YZrNbN3 (P21/m) was studied in r²SCAN, where its ΔE_hull equals 42 meV per atom, its E_coh per atom equals 6.82 eV per atom, its density of states at the Fermi level equals 0.29 per eV per atom, its bare Sommerfeld coefficient equals 4.14 mJ/(mol K²) and its density ρ equals 7.02 g cm⁻³.
Mg3Rh4Cu (Pmmm) was studied in r²SCAN, where its ΔE_hull equals 48 meV per atom, its E_coh per atom equals 4.16 eV per atom, its density of states at the Fermi level equals 0.72 per eV per atom, its bare Sommerfeld coefficient equals 13.60 mJ/(mol K²) and its density ρ equals 8.04 g cm⁻³.
Sc2Ti2C3 (C2/m) was studied in r²SCAN, where its ΔE_hull equals 50 meV per atom, its E_coh per atom equals 6.51 eV per atom, its density of states at the Fermi level equals 0.43 per eV per atom, its bare Sommerfeld coefficient equals 7.14 mJ/(mol K²) and its density ρ equals 4.05 g cm⁻³.
La2MgCo (C2/m) was studied in r²SCAN, where its ΔE_hull equals 76 meV per atom, its E_coh per atom equals 3.60 eV per atom, its density of states at the Fermi level equals 0.79 per eV per atom, its bare Sommerfeld coefficient equals 7.40 mJ/(mol K²) and its density ρ equals 5.38 g cm⁻³.
Within r²SCAN, Ce5PaN6 (C2/m) is found to have a ΔE_hull of 0.0 meV per atom, an E_coh per atom of 6.33 eV per atom, a density of states at the Fermi level of 0.69 per eV per atom, a bare Sommerfeld coefficient of 19.4 mJ/(mol K²), a density ρ of 8.63 g cm⁻³ and a formation energy E_f calculated with spin–orbit coupling (SOC) of -1.753 eV per atom.
Ti2NbP2 (P4/mbm) was studied in r²SCAN, where its ΔE_hull equals 74 meV per atom, its E_coh per atom equals 5.63 eV per atom, its density of states at the Fermi level equals 0.60 per eV per atom, its bare Sommerfeld coefficient equals 7.10 mJ/(mol K²) and its density ρ equals 5.65 g cm⁻³.
Ba2SrGa2Sn2 (Immm) was studied in r²SCAN, where its ΔE_hull equals 26 meV per atom, its E_coh per atom equals 3.30 eV per atom, its density of states at the Fermi level equals 0.29 per eV per atom, its bare Sommerfeld coefficient equals 4.69 mJ/(mol K²), its density ρ equals 5.19 g cm⁻³ and its formation energy E_f calculated with spin–orbit coupling (SOC) equals -0.717 eV per atom.
Ba5MgAu2 (I4/mcm) was studied in r²SCAN, where its ΔE_hull equals 20 meV per atom, its E_coh per atom equals 2.77 eV per atom, its density of states at the Fermi level equals 0.89 per eV per atom, its bare Sommerfeld coefficient equals 16.80 mJ/(mol K²), its density ρ equals 5.39 g cm⁻³ and its formation energy E_f calculated with spin–orbit coupling (SOC) equals -0.429 eV per atom.
TlInBi (P-6m2) was studied in r2SCAN+rVV10, where its ΔE_hull equals 30 meV per atom, its E_coh per atom equals 2.52 eV per atom, its density of states at the Fermi level equals 0.44 per eV per atom, its bare Sommerfeld coefficient equals 3.15 mJ/(mol K²), its density ρ equals 9.98 g cm⁻³ and its formation energy E_f calculated with spin–orbit coupling (SOC) equals 0.001 eV per atom.
Within r²SCAN, Nb6IrPt (Pm-3) is found to have a ΔE_hull of 0.0 meV per atom, an E_coh per atom of 6.90 eV per atom, a density of states at the Fermi level of 0.88 per eV per atom, a bare Sommerfeld coefficient of 16.56 mJ/(mol K²), a density ρ of 11.42 g cm⁻³ and a formation energy E_f calculated with spin–orbit coupling (SOC) of -0.486 eV per atom.
Sc3Ir2Sn (P4/mmm) was studied in r²SCAN, where its ΔE_hull equals 32 meV per atom, its E_coh per atom equals 5.88 eV per atom, its density of states at the Fermi level equals 0.32 per eV per atom, its bare Sommerfeld coefficient equals 4.56 mJ/(mol K²), its density ρ equals 9.41 g cm⁻³ and its formation energy E_f calculated with spin–orbit coupling (SOC) equals -0.935 eV per atom.
Ca4Ag3Au (Pmm2) was studied in r²SCAN, where its ΔE_hull equals 1 meV per atom, its E_coh per atom equals 2.99 eV per atom, its density of states at the Fermi level equals 0.62 per eV per atom, its bare Sommerfeld coefficient equals 11.68 mJ/(mol K²), its density ρ equals 5.37 g cm⁻³ and its formation energy E_f calculated with spin–orbit coupling (SOC) equals -0.447 eV per atom.
YMnPd6 (P4/mmm) was studied in r²SCAN, where its ΔE_hull equals 23 meV per atom, its E_coh per atom equals 4.59 eV per atom, its density of states at the Fermi level equals 0.75 per eV per atom, its bare Sommerfeld coefficient equals 14.24 mJ/(mol K²) and its density ρ equals 10.11 g cm⁻³.
Within r²SCAN, Ca3NiGa3Ge2 (P-62m) is found to have a ΔE_hull of 77 meV per atom, an E_coh per atom of 3.58 eV per atom, a density of states at the Fermi level of 0.27 per eV per atom, a bare Sommerfeld coefficient of 5.76 mJ/(mol K²) and a density ρ of 5.01 g cm⁻³.
Within r²SCAN, Mg7In4Sn (P-3m1) is found to have a ΔE_hull of 87 meV per atom, an E_coh per atom of 2.15 eV per atom, a density of states at the Fermi level of 0.39 per eV per atom, a bare Sommerfeld coefficient of 11.0 mJ/(mol K²), a density ρ of 4.43 g cm⁻³ and a formation energy E_f calculated with spin–orbit coupling (SOC) of -0.079 eV per atom.
Within r²SCAN, Ni2Au2In (P4/mbm) is found to have a ΔE_hull of 113 meV per atom, an E_coh per atom of 3.71 eV per atom, a density of states at the Fermi level of 0.46 per eV per atom, a bare Sommerfeld coefficient of 5.40 mJ/(mol K²), a density ρ of 13.27 g cm⁻³ and a formation energy E_f calculated with spin–orbit coupling (SOC) of -0.007 eV per atom.
CoAu3Zn4 (P4/mmm) was studied in r²SCAN, where its ΔE_hull equals 39 meV per atom, its E_coh per atom equals 2.76 eV per atom, its density of states at the Fermi level equals 0.26 per eV per atom, its bare Sommerfeld coefficient equals 4.80 mJ/(mol K²), its density ρ equals 12.83 g cm⁻³ and its formation energy E_f calculated with spin–orbit coupling (SOC) equals -0.157 eV per atom.
Bi3Se4 (C2/m) was studied in r2SCAN+rVV10, where its ΔE_hull equals 110 meV per atom, its E_coh per atom equals 2.94 eV per atom, its density of states at the Fermi level equals 0.31 per eV per atom, its bare Sommerfeld coefficient equals 5.11 mJ/(mol K²), its density ρ equals 7.25 g cm⁻³ and its formation energy E_f calculated with spin–orbit coupling (SOC) equals -0.238 eV per atom. Experiment gives Bi3Se4 (R-3m) a formation enthalpy of -204.5 kJ/mol (powder, 298 K, EMF of concentration cells).
Within r²SCAN, Zr5Si2P2 (Cmce) is found to have a ΔE_hull of 0.0 meV per atom, an E_coh per atom of 6.17 eV per atom, a density of states at the Fermi level of 0.29 per eV per atom, a bare Sommerfeld coefficient of 6.21 mJ/(mol K²) and a density ρ of 5.78 g cm⁻³.
Within r²SCAN, TiNb2Ru5B2 (P4/mbm) is found to have a ΔE_hull of 0.0 meV per atom, an E_coh per atom of 6.76 eV per atom, a density of states at the Fermi level of 0.27 per eV per atom, a bare Sommerfeld coefficient of 6.4 mJ/(mol K²) and a density ρ of 9.75 g cm⁻³.
Within r²SCAN, Fr2NbTe3O12 (R-3m) is found to have a ΔE_hull of 0.0 meV per atom, a density of states at the Fermi level of 0.18 per eV per atom, a bare Sommerfeld coefficient of 7.6 mJ/(mol K²), a density ρ of 6.60 g cm⁻³ and a formation energy E_f calculated with spin–orbit coupling (SOC) of -1.638 eV per atom.
Within r²SCAN, VFe3Ni4 (I4/mmm) is found to have a ΔE_hull of 22 meV per atom, an E_coh per atom of 4.79 eV per atom, a density of states at the Fermi level of 0.51 per eV per atom, a bare Sommerfeld coefficient of 9.60 mJ/(mol K²) and a density ρ of 8.34 g cm⁻³.
Within r²SCAN, Sr2CaZn3Sn4 (P-4m2) is found to have a ΔE_hull of 99 meV per atom, an E_coh per atom of 2.77 eV per atom, a density of states at the Fermi level of 0.20 per eV per atom, a bare Sommerfeld coefficient of 4.8 mJ/(mol K²), a density ρ of 5.51 g cm⁻³ and a formation energy E_f calculated with spin–orbit coupling (SOC) of -0.457 eV per atom.
Within r²SCAN, Ca2Rh12Ge7 (P-6) is found to have a ΔE_hull of 0.0 meV per atom, an E_coh per atom of 5.27 eV per atom, a density of states at the Fermi level of 0.47 per eV per atom, a bare Sommerfeld coefficient of 23.1 mJ/(mol K²) and a density ρ of 9.24 g cm⁻³.